Simulation summary

Ag3PS4 [P-43m]; DFT (PBEsol); volume 21 Å³ per atom [experiment: Ag3PS4 (Pmn21): volume = 21.32 Å³/atom (diffraction)]
Rb2UI4F2 [C2/m]; r2SCAN+U; energy above hull 52 meV/atom; density 4.46 g/cm³
K2Sn2PSb [P3m1]; DFT (LDA); volume 31 Å³ per atom
LaCrMnC2 [I-4m2]; DFT (r2SCAN); absorption of a small sphere in water (400 to 700 nm) 18 μm²/μm³; absorption of a small sphere in water (700 to 1350 nm) 4.8 μm²/μm³
amorphous Si95N5 (2.297 g/cc); r2SCAN+rVV10 (remark: a learned potential made the glass; this method failed its lab check; its conductivities tend to be low); Allen-Feldman thermal conductivity (600 K) 0.843 W/(m K)
Ca4Au5Ge2 [P2/m]; DFT (r2SCAN); states at the Fermi level 0.40 per eV per atom
Hf2TiNi4Si4 [Immm], V_Hf (q = 0) center, calculated in a cell of 33 atoms; vdW-DF3-opt1; density of states within about 0.4 eV of the Fermi level 0.540 states/eV per atom
ScAl2BP4 [Imm2]; DFT (PBEsol); density of states within about 0.2 eV of the Fermi level 0.252 states/eV per atom
KYMgTe3 [Cmcm]; r2SCAN+rVV10; field gradient Vzz (Mg) -0.78 ×10²¹ V/m²; field gradient's asymmetry (Mg) 0.38; quadrupole coupling size (Mg) 3.77 MHz; highest NQR line (Mg) 1.10 MHz
Mg3ZnSe4 [P-43m]; DFT (r2SCAN); Frohlich mass (hole) 1.2 m_e; Frohlich mass (electron) 0.20 m_e
AgSnO(PO4) [C2/c], N_O center, 8f site at (0.09, 0.22, 0.63); r2SCAN with HSE06 band edges; transition level above valence band (0/-1) 1.82 eV; transition level below conduction band (0/-1) 1.37 eV
IrCd2 [Fm-3m]; DFT (LDA); volume 20 Å³ per atom
La2Rh4CuGa3 [P-4m2]; DFT (r2SCAN); interband ε2 (3 eV) 15; interband ε2 (5 eV) 5.4
C5H16Cl2MgO9P2 [P-1]; r2SCAN+rVV10; mean Bader charge (Mg) 1.79 e; mean Bader charge (H) 0.26 e; mean Bader charge (C) 0.00 e; mean Bader charge (P) 3.67 e; mean Bader charge (O) -1.43 e; mean Bader charge (Cl) -0.22 e
CsRbAuBr [F-43m]; PET-MAD-S 1.6+D3(BJ) (machine-learned potential); formation energy -1.2 eV per atom
CoIr [Pmmn]; r2SCAN with spin–orbit coupling; orbital moments (spins along c, Co) 0.087 μB